{"formula": "indium aluminum antimonide (InAlSb2)", "sg": "P-4m2, No. 115", "case": "under an applied pressure of 2 GPa", "xc": "DFT (LDA)", "computed band gap [eV]": 0.5}
{"formula": "Nb4S3Se5", "sg": "P3m1, No. 156", "case": "uniaxially strained by +1.2% along [1-100]", "xc": "HSE06+D3(BJ)", "computed band gap [eV]": 0.0}
{"formula": "Cd3SSe2", "sg": "P3m1, No. 156", "xc": "DFT-PBEsol", "computed band gap [eV]": 0.6}
{"formula": "lead zirconium niobium oxide (Pb2ZrNbO6)", "sg": "R3m, No. 160", "xc": "DFT (LDA)", "computed band gap [eV]": 0.0}
{"formula": "cesium osmium hydride (Cs4OsH6)", "sg": "Im-3m, No. 229", "xc": "r²SCAN+rVV10", "computed band gap [eV]": 0.0}
{"formula": "Ag2Si2O5", "sg": "Pbcn, No. 60", "xc": "DFT-r2SCAN", "computed band gap [eV]": 1.7}
{"formula": "MgAlB4", "sg": "P6/mmm", "case": "2 + 2 superlattice", "xc": "DFT-HSE06", "computed band gap [eV]": 0.0, "measured": "MgAlB4 (phase not stated): band gap = 0 eV (a metal, no gap)"}
{"formula": "TiMoSi", "sg": "P-62m", "case": "(10-10) surface, 17.8 Å film", "xc": "HSE12s", "computed band gap [eV]": 0.0}
{"formula": "CsVO(SO4)2", "sg": "P2_1/c, No. 14", "xc": "DFT-HSE06", "computed band gap [eV]": 3.3}
{"formula": "vanadyl diphosphate", "sg": "Pbcn, No. 60", "xc": "DFT-HSE06", "computed band gap [eV]": 3.6}
{"formula": "Pb3Mn3(TeO6)(PO4)2", "sg": "P321, No. 150", "xc": "DFT-HSE06", "computed band gap [eV]": 3.5}
{"formula": "Sr4SbP2", "sg": "I-42d, No. 122", "xc": "DFT-HSE06", "computed band gap [eV]": 0.0}
{"formula": "La3N2S", "sg": "C2/m, No. 12", "xc": "r²SCAN+SOC", "computed band gap [eV]": 0.0}
{"formula": "MgLuNO", "sg": "P4/mmm, No. 123", "xc": "r²SCAN+rVV10", "computed band gap [eV]": 1.3}
{"formula": "Gd2Ge2O7", "sg": "C2/m", "case": "(110) surface, 11.1 Å film", "xc": "DFT-PBEsol", "computed band gap [eV]": 3.0}
{"formula": "vanadium(III) oxide bromide", "sg": "Pmmn, No. 59", "xc": "GW (G0W0@r²SCAN)", "computed band gap [eV]": 2.0}
{"formula": "La4BiNS2", "sg": "Cmcm, No. 63", "xc": "DFT-HSE06", "computed band gap [eV]": 0.0}
{"formula": "KCuH2", "sg": "C2/m", "xc": "M06", "computed band gap [eV]": 3.2}
{"formula": "Cs4AsO3", "sg": "R-3m", "xc": "r²SCAN+rVV10", "computed band gap [eV]": 0.0}
{"formula": "4H-stannic sulfide", "case": "uniaxially strained by +1% along [11-20]", "xc": "rev-vdW-DF2", "computed band gap [eV]": 0.9, "measured": "unstrained SnS2 (4-layer polytype, P63mc): band gap = 2.22 eV (optical absorption)"}
{"formula": "sodium plutonium vanadium selenide (Na3Pu2VSe6)", "sg": "C2/m, No. 12", "xc": "DFT-r2SCAN", "computed band gap [eV]": 0.0}
{"formula": "LiLa2AuO2Te2", "sg": "P-4m2, No. 115", "case": "constrained to the LiLa2AuO2Se2 lattice", "xc": "evGW0@r²SCAN", "computed band gap [eV]": 2.6}
{"formula": "SrCaSi4", "sg": "I-4m2", "case": "(100) surface, 10.8 Å film", "xc": "DFT-r2SCAN", "computed band gap [eV]": 0.0}
{"formula": "Zn2STe", "sg": "R3m, No. 160", "xc": "DFT-HSE06", "computed band gap [eV]": 1.3, "measured": "ZnS0.5Te0.5 (alloy): band gap = 2.36 eV"}